DFT results

compound	symmetry	case	experimental value	method	result
orthorhombic MgSiN$_2$	-	at 6 GPa	MgSiN2 (Pna21): smallest direct gap 6.35 eV (film, optical transmittance)	HSE06	calculated direct gap E$_g$,dir 6.356 eV; median of the optical transition energies 11.21 eV
Al2Se5	C2/m	at 3 GPa	-	TASK	calculated direct gap E$_g$,dir 2.149 eV
C$_{23}$H$_{12}$F$_3$NO$_6$Se$_4$	P$\bar{1}$, #2	at the lattice parameters of C$_{23}$H$_{12}$F$_3$NO$_6$S$_4$	-	rVV10	calculated direct gap E$_g$,dir 0.985 eV
Ge$_2$Zn$_2$SeTe$_3$	P3m1, #156	-	-	r2SCANh	calculated direct gap E$_g$,dir 0.668 eV